Computed values

Task: estimate the DFT-HSE06 result for Ga<sub>4</sub>Cr<sub>2</sub>Sc in I4/mmm, No. 139.
Answer: net magnetization 0.82 μB/atom

Q: What does DFT-r2SCAN give for Zn<sub>3</sub>FeSc<sub>2</sub> in R-3m, No. 166?
A: The principal EFG component V<sub>zz</sub> at the Zn site is -3.78 ×10²¹ V/m², the EFG asymmetry (Zn) is 0.41, the absolute value of eQV_zz/h at the zinc nucleus is 11.2 MHz and the frequency of the uppermost Zn NQR line is 3.25 MHz.

Task: estimate the r²SCAN+U result for a WScCa<sub>2</sub>O<sub>6</sub>(10-1) slab in P2<sub>1</sub>/c, No. 14 (terminated by O over O and O).
Answer: on-site magnetic moment μ of the outermost W atoms 0.30 Bohr magnetons

Q: What does DFT-r2SCAN give for Zn<sub>2</sub>CuPd<sub>3</sub> in Cmmm, No. 65?
A: The bare intraband plasma frequency ħω_p is 5.58 eV, the lowest of the three principal unscreened plasma energies is 5.42 eV, the plasmonic FOM (−Re ε/Im ε) at 633 nm is 0.48, the solar absorptivity of the opaque material is 35 %, the visible light transmittance of a 10 nm film is 30 % and the spectral width of the hyperbolic regime is 0.00 eV.

Q: What does DFT-r2SCAN give for FeGe4P4 in P1?
A: The highest polar longitudinal optical phonon frequency is 420 1/cm.

Task: estimate the r²SCAN+rVV10 result for P-6m2 WN(0001) on P63/mmc Mg(0001).
Answer: separation work 4.04 J m-2, minimum atom–atom distance between film and substrate 2.07 Å and CPD 3.31 eV

Task: estimate the r²SCAN+rVV10 with HSE06 band edges result for a MoSi<sub>2</sub>N<sub>4</sub>/Bi<sub>2</sub>Te<sub>3</sub> heterobilayer (remark: this method failed a lab check: barrier for holes).
Answer: VBO (Bi<sub>2</sub>Te<sub>3</sub> relative to MoSi<sub>2</sub>N<sub>4</sub>) 0.387 eV

Task: estimate the DFT-r2SCAN result for CaFe2O4 in Pnma.
Answer: largest site-resolved magnetic moment 3.84 Bohr magnetons, magnetisation μ<sub>0M</sub> 0.00 T and min(E<sub>non</sub>-FM) − E<sub>FM</sub> -151 meV per magnetic atom
Measurements on it find an ordered moment of 4 μB (for Fe, 4.2 K).

Q: What does r²SCAN+rVV10 give for an ultrathin sheet of Pb<sub>2</sub>BaC<sub>2</sub>O<sub>6</sub>F<sub>2</sub> in R-3m, No. 166 (thickness of 3 layers)?
A: The cleavage energy E<sub>cl</sub> is 0.51 J m-2.

Q: What does vdW-DF-cx give for Zn<sub>4</sub>MgS<sub>4</sub>Se in R3m, No. 160?
A: The volume is 21.3 Å³/atom.

Task: estimate the DFT-r2SCAN result for 3C-RuBaO<sub>3</sub>.
Answer: net magnetization 0.45 μB/atom
In experiments on it, the saturation moment per atom is 0.16 μB (3C cubic perovskite).

Q: What does DFT-PBEsol give for BiCaS<sub>2</sub>Br in C2/m, No. 12?
A: The harmonic mean of the directional hole effective masses is 2.322 m₀.

Q: What does DFT-r2SCAN give for a neutral Zr vacancy (site 1 of 2) in Zr2TiMo3N6 in P312 (36-atom cell)?
A: The average outward relaxation of the first-neighbor shell around the defect is 0.047 Å and the maximum host-atom displacement Δr<sub>max</sub> is 0.230 Å.

Q: What does r²SCAN+U give for V<sub>2</sub>FeAgO<sub>7</sub> in P-1, No. 2?
A: The Néel temperature is 6.5 K, the mean-field estimate of the ordering temperature is 15 K, the Curie–Weiss temperature is -15 K, the total magnon bandwidth W<sub>mag</sub> is 1.6 meV and the highest magnon speed is 0.88 km/s.

Task: estimate the PET-OMat-S (machine-learned potential) result for Al<sub>2</sub>CoIr<sub>2</sub>FeMn<sub>2</sub> in P-4m2, No. 115.
Answer: shear modulus (VRH average) 94.80 GPa, polycrystalline Young's modulus (Hill) 245.1 GPa, second-order elastic constant C<sub>11</sub> 349.5 GPa, second-order elastic constant C<sub>12</sub> 81.96 GPa, second-order elastic constant C<sub>13</sub> 159.2 GPa and second-order elastic constant C<sub>33</sub> 274.9 GPa

Q: What does DFT-r2SCAN give for InMnY<sub>3</sub>S<sub>7</sub> in P6<sub>3</sub>, No. 173?
A: The E<sub>hull</sub> is 49 meV/atom, the cohesive energy (E<sub>coh</sub>) is 5.03 eV/atom and the ρ is 4.22 g/cm^3.

Task: estimate the r²SCAN+U result for Mn<sub>4</sub>Cu<sub>3</sub>YbO<sub>12</sub> in Im-3, No. 204.
Answer: principal EFG component V<sub>zz</sub> at the Cu site -10.3 ×10²¹ V/m², EFG asymmetry (Cu) 0.26, absolute value of eQV_zz/h at the copper nucleus 55.0 MHz, frequency of the uppermost Cu NQR line 27.8 MHz, principal EFG component V<sub>zz</sub> at the Mn site -1.29 ×10²¹ V/m² and EFG asymmetry (Mn) 0.13

Q: What does DFT-r2SCAN give for PbAlIO6 in P312 (at 600 K)?
A: The cubic-to-harmonic force ratio in percent at classical thermal displacements is 17, the % of heat-carrying phonon scattering from 4ph processes is 15 and the coherence contribution to lattice thermal conductivity in percent is 12.

Q: What does DFT-r2SCAN give for a NiHfGe(101) slab in Pnma, No. 62 (terminated by Ge over Hf)?
A: The surface energy γ is 2.04 J m-2.

Q: What does r²SCAN with HSE06 band edges give for the Mg<sub>Y</sub> defect in YBS<sub>3</sub>O<sub>12</sub> in C2/c, No. 15 (in the growth environment that most promotes this defect) (remark: further charges may be stable)?
A: The midgap formation energy is -0.11 eV.

Task: estimate the r²SCAN+U result for Er2Mn2O7 in Fd-3m.
Answer: Pugh's ratio B/G 1.70, longitudinal wave velocity 7.03 km/s, transverse acoustic velocity 4.04 km/s, v<sub>m</sub> 4.48 km/s, Debye characteristic temperature 603 K and minimal lattice thermal conductivity (k<sub>min</sub>) 1.7 W/m-K

Q: What does DFT-HSE06 give for CsH in Cmcm, No. 63?
A: The optical dielectric constant is 3.20, the real part of the refractive index is 1.79, the birefringence magnitude is 0.015, the reflectivity below the band gap is 0.080 and the electronic dipole polarizability is 5.70 Å³ per formula unit.
As measured, CsH (Fm-3m) has a refractive index of 1.28 (at 589 nm).

Task: estimate the DFT-HSE06 result for MoTiS<sub>2</sub>Te<sub>2</sub> in P-6m2, No. 187 (remark: doubtful: it includes the strain energy of another functional's geometry).
Answer: heat of formation -0.79 eV/atom

Q: What does DFT-r2SCAN give for La6C2NS3 in C2/m?
A: The mean atoms-in-molecules (AIM) charge on La is 1.70 e, the mean atoms-in-molecules (AIM) charge on C is -2.06 e, the mean atoms-in-molecules (AIM) charge on N is -1.85 e and the mean atoms-in-molecules (AIM) charge on S is -1.41 e.

Task: estimate the DFT-HSE06 result for a NiScMg(110) slab in P4/mmm, No. 123 (4.5 Å thick film).
Answer: work function Φ 3.52 eV

Q: What does DFT-r2SCAN give for CuYSe<sub>2</sub> in C2/m, No. 12?
A: The stiffness matrix element C<sub>44</sub> is 24.7 GPa, the stiffness matrix element C<sub>55</sub> is 24.6 GPa, the stiffness matrix element C<sub>66</sub> is 33.7 GPa, the stiffness matrix element C<sub>15</sub> is 8.6 GPa, the stiffness matrix element C<sub>25</sub> is -1.6 GPa and the stiffness matrix element C<sub>35</sub> is -2.6 GPa.

Task: estimate the PBE0 result for cubic ZrMnF<sub>6</sub>.
Answer: volume 17.6 Å³/atom

Task: estimate the r²SCAN+rVV10 with HSE06 band edges result for the Li<sub>Mg</sub> defect in chalcopyrite SnMgAs<sub>2</sub>.
Answer: (0/-1) defect level above the top of the valence band 0.03 eV and (0/-1) defect level below the bottom of the conduction band 1.27 eV

Q: What does DFT-r2SCAN give for Na2CaOsO6 in P21/c?
A: The energy offset between the first and second valence bands is 0.00 eV.

Q: What does PET-OMat-S (machine-learned potential) give for Cd<sub>2</sub>Mg<sub>2</sub>CsP<sub>3</sub> in P4mm, No. 99?
A: The second-order elastic constant C<sub>44</sub> is 9.00 GPa, the Poisson's ratio from the Hill-averaged bulk and shear moduli is 0.256, the longitudinal acoustic velocity (polycrystalline average) is 3.650 km/s, the transverse acoustic velocity v<sub>T</sub> in polycrystalline form is 2.092 km/s and the Θ<sub>D</sub> (elastic) is 233.0 K.

Task: estimate the r²SCAN+rVV10 result for melt-quenched amorphous B<sub>0.53</sub>Si<sub>0.41</sub>P<sub>0.06</sub>O<sub>1.765</sub> (remark: a learned potential made the glass; the cells have voids).
Answer: v<sub>L</sub> 4.59 km/s and transverse sound speed c<sub>T</sub> 2.76 km/s

Task: estimate the PET-OMAD-S (machine-learned potential) result for SnCu<sub>3</sub> in P6<sub>3</sub>/mmc, No. 194 (+0.75% shear deformation between [1-100] and [11-20]).
Answer: lowest ω<sub>opt</sub>(Γ) (< 0 if imaginary) 53.82 1/cm